Q: What does PET-OMAD-S (machine-learned potential) give for In2GaSb3 [I-4m2]?
A: The wavenumber of the lowest-lying optical phonon at the Brillouin zone centre (negative if imaginary) is 44.30 cm^-1, the average linear CTE at 300 K is 6.187 ppm/K, the Grüneisen parameter at 300 K is 0.656, the C_p at 300 K is 145.08 J/(mol K) and the third-law entropy at 298.15 K is 257.10 J/(mol K).

Q: What does DFT-r2SCAN give for PbTi3O7 [No. 11]?
A: The vib. entropy (50 K) is 18 J/(mol K), the vib. entropy (100 K) is 56 J/(mol K), the vib. entropy (200 K) is 143 J/(mol K), the vib. entropy (298 K) is 219 J/(mol K), the vib. entropy (600 K) is 384 J/(mol K) and the vib. entropy (1000 K) is 517 J/(mol K).

Task: estimate the r2SCAN+rVV10 result for RbKCa2Sb2 [No. 99].
Answer: molar heat capacity at constant volume at 50 K 78.0 J/(mol K), molar heat capacity at constant volume at 100 K 119.4 J/(mol K), molar heat capacity at constant volume at 200 K 140.4 J/(mol K), molar heat capacity at constant volume at 298 K 145.2 J/(mol K), molar heat capacity at constant volume at 600 K 148.8 J/(mol K) and molar heat capacity at constant volume at 1000 K 149.4 J/(mol K)

Task: estimate the r2SCAN+U+rVV10 result for AgFeBr5 [No. 15].
Answer: hull distance 85 meV atom⁻¹, DOS(E_F) 0.17 per eV per atom, band value of the electronic specific heat coefficient 2.80 mJ/(mol K²) and ρ 4.29 g/cm3

Q: What does DFT-r2SCAN give for HfTiIr6 [No. 123]?
A: The hull distance is 8 meV atom⁻¹, the E_coh is 7.53 eV/atom, the DOS(E_F) is 0.71 per eV per atom, the band value of the electronic specific heat coefficient is 13.36 mJ/(mol K²), the ρ is 19.34 g/cm3 and the formation enthalpy with spin-orbit coupling is -0.804 eV/atom.

Task: estimate the DFT-PBEsol result for Be3RuTi4 [No. 229].
Answer: average linear CTE at 300 K 7.998 ppm/K, Grüneisen parameter at 300 K 1.376, C_p at 300 K 169.92 J/(mol K) and third-law entropy at 298.15 K 172.40 J/(mol K)

Task: estimate the DFT (LDA) result for MgSO4 (magnesium sulfate) [No. 63] (at 7.5 GPa).
Answer: wavenumber of the lowest-lying optical phonon at the Brillouin zone centre (negative if imaginary) 162.2 cm^-1, average linear CTE at 300 K 7.651 ppm/K, Grüneisen parameter at 300 K 0.994, C_p at 300 K 92.16 J/(mol K) and third-law entropy at 298.15 K 78.06 J/(mol K)
As measured, MgSO4 (Cmcm) at ambient pressure has a linear thermal expansion coefficient of 12.5 10⁻⁶/K (300 K, neutron powder diffraction). As measured, MgSO4 (orthorhombic) at ambient pressure has a standard entropy of 91.6 J/(mol K) (298 K). As measured, MgSO4 (phase not stated) at ambient pressure has a heat capacity of 96.5 J/(mol K) (298 K).

Q: What does DFT-r2SCAN give for Ti8Ga4CN3 [No. 164]?
A: The hull distance is 2 meV atom⁻¹, the E_coh is 5.63 eV/atom, the DOS(E_F) is 0.41 per eV per atom, the band value of the electronic specific heat coefficient is 15.5 mJ/(mol K²) and the ρ is 5.69 g/cm3.

Task: estimate the PBEsol+DMFT result for Hf2MoRu [No. 123].
Answer: Sommerfeld coefficient 8.244 mJ/(mol K²)

Task: estimate the PBEsol+DMFT result for Ti6Co5Ir [No. 71].
Answer: Sommerfeld coefficient 62.28 mJ/(mol K²)

Q: What does DFT-r2SCAN give for Y3Mg4Cu4 [No. 71]?
A: The hull distance is 57 meV atom⁻¹, the E_coh is 3.30 eV/atom, the DOS(E_F) is 0.72 per eV per atom, the band value of the electronic specific heat coefficient is 18.6 mJ/(mol K²) and the ρ is 4.52 g/cm3.

Task: estimate the DFT-r2SCAN result for Ni3Pt [No. 139].
Answer: hull distance 0.0 meV atom⁻¹, E_coh 5.00 eV/atom, DOS(E_F) 1.24 per eV per atom, band value of the electronic specific heat coefficient 11.64 mJ/(mol K²), ρ 12.98 g/cm3 and formation enthalpy with spin-orbit coupling -0.089 eV/atom

Task: estimate the PBEsol+DMFT result for Sn2TiTe6 [No. 162].
Answer: Sommerfeld coefficient 20.322 mJ/(mol K²)

Task: estimate the PBEsol+DMFT result for TiVPt2Se8 [No. 10] (on the lattice of ZrVPt2Se8).
Answer: Sommerfeld coefficient 37.16 mJ/(mol K²)

Task: estimate the DFT-r2SCAN result for CeNi2Sn [Pmma].
Answer: hull distance 48 meV atom⁻¹, E_coh 4.60 eV/atom, DOS(E_F) 1.31 per eV per atom, band value of the electronic specific heat coefficient 12.32 mJ/(mol K²), ρ 8.28 g/cm3 and formation enthalpy with spin-orbit coupling -0.472 eV/atom

Task: estimate the DFT-r2SCAN result for Ba2Au6GaBi [No. 12].
Answer: hull distance 121 meV atom⁻¹, E_coh 3.48 eV/atom, DOS(E_F) 0.42 per eV per atom, band value of the electronic specific heat coefficient 10.0 mJ/(mol K²), ρ 10.89 g/cm3 and formation enthalpy with spin-orbit coupling -0.492 eV/atom